{"compound": "LaBi16Sc15O48", "space_group": "R3", "method": "r2SCANh", "enthalpy of formation [eV/atom]": -2.52}
{"compound": "As2 Cd4 I3", "space_group": "Pa3̄, no. 205", "method": "optB88-vdW", "enthalpy of formation [eV/atom]": -0.37}
{"compound": "wulfenite (lead(II) molybdate)", "space_group": "I4₁/a, no. 88", "experimental value": "formation enthalpy = -1051.9 kJ/mol (wulfenite, 298.15 K)", "method": "DFT-PBE", "enthalpy of formation [eV/atom]": -1.84}
{"compound": "Tb3AcS6", "space_group": "P21/m", "method": "r2SCAN+rVV10", "enthalpy of formation [eV/atom]": -2.48}
{"compound": "HfRu2IrB", "space_group": "P4/mmm", "method": "DFT-r2SCAN", "enthalpy of formation [eV/atom]": -0.65}
{"compound": "Ba3SrNi4Si4", "space_group": "I4mm", "method": "MACE-MPA-0 (machine-learned potential)", "enthalpy of formation [eV/atom]": -0.46}
{"compound": "alpha-Bi2O3", "space_group": "P21/c", "experimental value": "formation enthalpy = -574 kJ/mol (monoclinic, 298 K)", "method": "DFT-HSE06", "enthalpy of formation [eV/atom]": -1.11}
{"compound": "O13 P4 Pb3", "space_group": "P1, no. 1", "method": "DFT-r2SCAN", "enthalpy of formation [eV/atom]": -2.16}
{"compound": "C6 Nb1 Ti5", "space_group": "P3̄m1, no. 164", "method": "DFT-r2SCAN", "enthalpy of formation [eV/atom]": -1.00}
{"compound": "cadmium tin diphosphide chalcopyrite", "experimental value": "formation enthalpy = -89.8 kJ/mol", "method": "BEEF-vdW", "enthalpy of formation [eV/atom]": -0.12}
{"compound": "MgZn2-type LuOs₂", "method": "DFT-r2SCAN", "enthalpy of formation [eV/atom]": -0.41}
{"compound": "Li2AgOsCl8", "space_group": "P-1", "method": "r2SCAN+rVV10", "enthalpy of formation [eV/atom]": -1.14}
{"compound": "La3 Pt4 Zn4", "space_group": "Immm, no. 71", "method": "DFT-r2SCAN", "enthalpy of formation [eV/atom]": -0.96}
{"compound": "C2 Pb1 Si5", "space_group": "Amm2, no. 38", "method": "mBEEF", "enthalpy of formation [eV/atom]": 0.48}
{"compound": "Cu2BeHfTe4", "space_group": "I-4", "system": "no spin", "method": "DFT-HSE06", "enthalpy of formation [eV/atom]": -0.44}
{"compound": "C3 Ga3 Ti4 V2", "space_group": "C2/c, no. 15", "method": "DFT-r2SCAN", "enthalpy of formation [eV/atom]": -0.78}
{"compound": "Ta5W4Ru", "space_group": "P4/mmm", "method": "DFT-r2SCAN", "enthalpy of formation [eV/atom]": -0.20}
{"compound": "Bi2 Ca1 O6 Zr1", "space_group": "R3, no. 146", "method": "DFT-r2SCAN", "enthalpy of formation [eV/atom]": -2.39}
{"compound": "Al1 Au1 Mg3 Pt1 Y3", "space_group": "P6̄, no. 174", "method": "DFT-HSE06", "remark": "doubtful: it includes the strain energy of another functional's geometry", "enthalpy of formation [eV/atom]": -0.72}
{"compound": "C2 F6 S2 Te6 Zn1", "space_group": "R3̄, no. 148", "method": "r2SCAN+D3(BJ)", "enthalpy of formation [eV/atom]": -0.68}
{"compound": "zirconium trisulphide", "space_group": "P2₁/m, no. 11", "experimental value": "formation enthalpy = -619.8 kJ/mol (powder, assessed value from Chemical Thermodynamics of Zirconium)", "method": "rev-vdW-DF2", "enthalpy of formation [eV/atom]": -1.33}
{"compound": "Nb5B3", "space_group": "P63/mmc", "method": "DFT-r2SCAN", "enthalpy of formation [eV/atom]": -0.40}
{"compound": "B2 Ge1 Rh5", "space_group": "Immm, no. 71", "method": "DFT-r2SCAN", "enthalpy of formation [eV/atom]": -0.33}
{"compound": "Ga5Al3N7Sb", "space_group": "P3m1", "method": "DFT (LDA)", "remark": "doubtful: it includes the strain energy of another functional's geometry", "enthalpy of formation [eV/atom]": -0.89}
{"compound": "Cr1 Li4 O6 Pa1", "space_group": "C2, no. 5", "method": "r2SCAN+U", "enthalpy of formation [eV/atom]": -2.75}
{"compound": "C₁₂H₈AgN₅S₃", "space_group": "C2, no. 5", "method": "vdW-DF", "remark": "doubtful: it includes the strain energy of another functional's geometry", "enthalpy of formation [eV/atom]": 0.13}
{"compound": "C3 Ti2 W2", "space_group": "Imm2, no. 44", "method": "DFT-PBEsol", "enthalpy of formation [eV/atom]": -0.51}
{"compound": "MgMn3Pd12", "space_group": "P4/mmm", "method": "DFT-r2SCAN", "enthalpy of formation [eV/atom]": -0.39}
{"compound": "Ba2Au3Zn4Ge", "space_group": "P-4m2", "method": "BLYP", "remark": "doubtful: it includes the strain energy of another functional's geometry", "enthalpy of formation [eV/atom]": -0.52}
{"compound": "Fe1 Sb1 V1", "space_group": "P6₃/mmc, no. 194", "method": "DFT-PBEsol", "enthalpy of formation [eV/atom]": 0.02}
{"compound": "C₉H₉NO₄", "space_group": "P1̄, no. 2", "method": "r2SCAN+rVV10", "enthalpy of formation [eV/atom]": -0.27}
{"compound": "Ba2RhPtZn6", "space_group": "Fm-3m", "method": "DFT-r2SCAN", "enthalpy of formation [eV/atom]": -0.45}